Calculated properties

| compound | symmetry | system | theory | remark | result | observed |
|---|---|---|---|---|---|---|
| Mg3RhIr2In3 | P-62m | - | r²SCAN | - | electrons per atom (filled shells, Rh 4d) 8.6; band centre from the Fermi level (filled shells, Rh 4d) -2.37 eV; electrons per atom (filled shells, Ir 5d) 8.4; band centre from the Fermi level (filled shells, Ir 5d) -2.15 eV; electrons per atom (filled shells, In 5s) 1.3; band centre from the Fermi level (filled shells, In 5s) -6.16 eV | - |
| barium zinc gallium phosphide (BaZn2GaP) | I4mm | - | r²SCAN | - | mean interband ε2 from 800 to 2500 nm 18 | - |
| Ag2CuGe2Si3P6 | I-42m | - | HSE | - | calculated least direct gap 0.89 eV | - |
| Ag2CdSiTe4 | I-42m | Si vacancy, in the growth that favours it most | r2SCAN+rVV10 with HSE06 band edges | - | formation energy with Fermi level at valence band top (charge +2) 1.63 eV; formation energy with Fermi level at valence band top (charge +1) 2.07 eV; formation energy with Fermi level at valence band top (charge -3) 4.39 eV | - |
| BaPd3Cu2 intermetallic | P6/mmm | (10-10) slab, Cu-terminated, with 2 Pd beneath | r²SCAN | - | work function 5.04 eV | - |
| Ca2PdSi | Amm2 | - | r²SCAN | - | interband ε2 (0.5 eV) 9.6; interband ε2 (0.75 eV) 7.2; interband ε2 (1 eV) 7.5; interband ε2 (1.25 eV) 12; interband ε2 (1.5 eV) 17; interband ε2 (2 eV) 14 | - |
| TiZnGa | P-6m2 | - | r²SCAN | - | elastic constant (C11) 247 GPa; elastic constant (C12) 81.3 GPa; elastic constant (C13) 64.1 GPa; elastic constant (C33) 208 GPa; elastic constant (C44) 95.9 GPa | - |
| LiSeBr4 | P-1 | - | r2SCAN+rVV10 | - | electron mass (at 14° from a) 0.20 m_e; electron mass (at 14° from the normal to the ac plane) 2.4 m_e; electron mass (at 8° from the normal to the ab plane) 5.1 m_e | - |
| Al3PAs2 | P3m1 | at 3 GPa | RS-DDH | - | calculated band gap 1.96 eV | - |
| CoAu5Ga2Bi2 intermetallic | P3m1 | - | r²SCAN | - | volume 21.2 Å³ per atom | - |
| rubidium tin fluoride (Rb6SnF12) | R-3 | - | r²SCAN | - | magnetisation 0.056 T; spin polarisation at Fermi level -100 % | - |
| Y4CS3 | I4/mmm | - | r2SCAN-L | - | density of states within about 0.4 eV of the Fermi level 0.305 states/eV per atom | - |
| InYGeS4 | P21 | - | r2SCAN+rVV10 and r2SCAN | - | hole Frohlich coupling 2.46; hole polaron binding 54 meV; hole polaron mass 1.3 m_e; mean longitudinal polar phonon 21 meV | - |
| Cu4Ni5Ge2Sb | P3m1 | - | r²SCAN | doubtful: the cells may differ in a second way, such as a distortion that only some of them made, so their differences needn't come from the stated change | formation energy -0.04 eV per atom | - |
| niobium chromium aluminum boride (Nb3CrAl2B2) | P3m1 | lattice parameters set to Nb3CrAl2C2 values | PET-OMat-S (machine-learned potential) | - | shear modulus (Hill average) 101.7 GPa; Young's modulus (Hill average) 255.8 GPa; elastic constant C11 283.4 GPa; elastic constant C12 120.0 GPa; elastic constant C13 122.2 GPa; elastic constant C33 292.0 GPa | - |
| chromium zirconium niobium oxide (CrZrNbO6) | P42nm | - | HSE | - | calculated band gap 3.65 eV | - |
| titanium nickel phosphide (Ti4Ni2P3) | Amm2 | - | r²SCAN | - | elastic constant (C11) 285 GPa; elastic constant (C12) 153 GPa; elastic constant (C13) 121 GPa; elastic constant (C22) 278 GPa; elastic constant (C23) 119 GPa; elastic constant (C33) 339 GPa | - |
| glassy zirconium-silicon-oxygen (16.7 at.% Zr, 16.7 at.% Si and 66.7 at.% O) | - | holes trapped by the film itself, mean of the individual site values | HSE | this method failed its lab check; a learned potential made the glass | transition level above valence band (+2/+1) 1.20 eV; transition level below conduction band (+2/+1) 4.37 eV; transition level above valence band (+1/0) 0.85 eV; transition level below conduction band (+1/0) 4.71 eV; transition level above valence band (+2/0) 1.02 eV; transition level below conduction band (+2/0) 4.54 eV | - |
| calcium arsenide (CaAs) | P-62m | - | rev-vdW-DF2 | - | volume 26.0 Å³ per atom | volume 26.39 Å³/atom (diffraction) |
| glassy zirconium-oxygen (33.3 at.% Zr and 66.7 at.% O) | - | titanium in an interstitial position (Ti_i), mean of the individual site values | HSE | this method missed its lab check; a learned potential made the glass; only 3 of 6 sites gave a value | vertical level above valence band (charge +3 to +2) 4.59 eV; vertical level below conduction band (charge +3 to +2) 0.63 eV | - |
| potassium sodium bismuth bromide (KNa2BiBr6) | R3 | +1.6% equibiaxial strain in (0001) | HSE | - | calculated smallest direct gap 4.523 eV; energy relative to the unstrained cell 1.288 meV/atom; mean in-plane stress, positive in tension 0.367 GPa | - |
| NOF3 | R3m | - | the Bethe-Salpeter equation for an X-ray absorption spectrum (on r2SCAN's bands) | - | cross-section at the first peak of the F K edge by the Bethe-Salpeter equation 4.46 Mb | - |
| AuSiP | R3m | - | r²SCAN | - | net magnetic moment 0.00 μB per atom | - |
| TcRuSrNaO6 | R3 | - | r²SCAN | - | volume 11.6 Å³ per atom | - |